Within PET-MAD-S 1.6 (machine-learned potential), orthorhombic MoSi6VW [Fmm2] (remark: without LO-TO splitting) is found to have a highest phonon wavenumber at q = 0 (without LO–TO splitting) of 454 cm^-1.

Measurements on TeO2 (alpha-TeO2 tetragonal, P41212) find a highest zone-centre phonon of 784 cm⁻¹ (single crystal, polarized Raman). orthorhombic tellurium dioxide [Pmc21] was studied in r2SCAN+rVV10 (remark: without LO-TO splitting), where its highest phonon wavenumber at q = 0 (without LO–TO splitting) equals 790 cm^-1.

rhombohedral magnesium germanium nitride [R-3m] was studied in PW91 (remark: without LO-TO splitting), where its highest phonon wavenumber at q = 0 (without LO–TO splitting) equals 653 cm^-1.

Within PBEsol, cubic LaZn [Pm-3m] (ε_biax = -0.5% in the (110) plane) (remark: without LO-TO splitting) is found to have a highest phonon wavenumber at q = 0 (without LO–TO splitting) of 126 cm^-1.

hexagonal CuNa3S6Sn2 [P63] was studied in r2SCAN (remark: without LO-TO splitting), where its highest phonon wavenumber at q = 0 (without LO–TO splitting) equals 332 cm^-1.

Within PBE+D3(BJ), ZnSnBr6 [R3] (remark: without LO-TO splitting) is found to have a highest phonon wavenumber at q = 0 (without LO–TO splitting) of 216 cm^-1.

Within PBEsol, rhombohedral BrKS3 [R3m] (remark: without LO-TO splitting) is found to have a highest phonon wavenumber at q = 0 (without LO–TO splitting) of 517 cm^-1.

Sn4Se3S [Pm-3m] (on the lattice of Pb4Se3S) was studied in PBE (remark: without LO-TO splitting), where its highest phonon wavenumber at q = 0 (without LO–TO splitting) equals 89 cm^-1.

tetragonal CNNb2Si2 [P4mm] was studied in PBEsol (remark: without LO-TO splitting), where its highest phonon wavenumber at q = 0 (without LO–TO splitting) equals 638 cm^-1.

Li2ZrBr6 [P-31m] was studied in r2SCAN+rVV10 (remark: without LO-TO splitting), where its highest phonon wavenumber at q = 0 (without LO–TO splitting) equals 294 cm^-1.

rhombohedral HgO2Sr [R-3m] was studied in PBE (remark: without LO-TO splitting), where its highest phonon wavenumber at q = 0 (without LO–TO splitting) equals 614 cm^-1.

Cs4MoO5 [I4] was studied in r2SCAN (remark: without LO-TO splitting), where its highest phonon wavenumber at q = 0 (without LO–TO splitting) equals 803 cm^-1.

Within r2SCAN+rVV10, Tl2Cu2ThTe4 [C2/m] (remark: without LO-TO splitting) is found to have a highest phonon wavenumber at q = 0 (without LO–TO splitting) of 153 cm^-1.

Within r2SCAN, monoclinic strontium tetraborate [C2] (remark: without LO-TO splitting) is found to have a highest phonon wavenumber at q = 0 (without LO–TO splitting) of 1226 cm^-1.

Within PET-OMAD-S (machine-learned potential), L21 AlCu2Zr (remark: without LO-TO splitting) is found to have a highest phonon wavenumber at q = 0 (without LO–TO splitting) of 255 cm^-1.

β-AlPt (biaxially strained by +1.5% in the (001) plane, cell otherwise fixed) was studied in PBE (remark: without LO-TO splitting), where its highest phonon wavenumber at q = 0 (without LO–TO splitting) equals 190 cm^-1.

LiBeN [P21/c] was studied in r2SCAN (remark: without LO-TO splitting), where its highest phonon wavenumber at q = 0 (without LO–TO splitting) equals 990 cm^-1.

rock-salt scandium arsenide [Fm-3m] was studied in r2SCAN (remark: without LO-TO splitting), where its highest phonon wavenumber at q = 0 (without LO–TO splitting) equals 234 cm^-1.

Measurements on Mg2Sn (Fm-3m) find a highest zone-centre phonon of 221 cm⁻¹ (antifluorite, ceramic, 300 K, Raman spectroscopy). Within r2SCAN, antifluorite Mg2Sn [Fm-3m] (remark: without LO-TO splitting) is found to have a highest phonon wavenumber at q = 0 (without LO–TO splitting) of 225 cm^-1.

Within MACE-MPA-0 (machine-learned potential), hexagonal AgGeLi [P63/mmc] (remark: without LO-TO splitting) is found to have a highest phonon wavenumber at q = 0 (without LO–TO splitting) of 322 cm^-1.

D022 titanium trialuminide was studied in EAM (force field) (remark: doubtful: it relaxed to a cell whose proportions differ from the given one's by over 8%; without LO-TO splitting), where its highest phonon wavenumber at q = 0 (without LO–TO splitting) equals 386 cm^-1.

Within PET-MAD-S 1.6 (machine-learned potential), hexagonal Mo2PSi [P-6m2] (remark: without LO-TO splitting) is found to have a highest phonon wavenumber at q = 0 (without LO–TO splitting) of 456 cm^-1.

Within PBEsol, CaF2-type nickel disilicide (6 GPa) (remark: without LO-TO splitting) is found to have a highest phonon wavenumber at q = 0 (without LO–TO splitting) of 353 cm^-1.

Within PET-OMat-S (machine-learned potential), tetragonal N4TaTiZr2 [P4/mmm] (remark: without LO-TO splitting) is found to have a highest phonon wavenumber at q = 0 (without LO–TO splitting) of 527 cm^-1.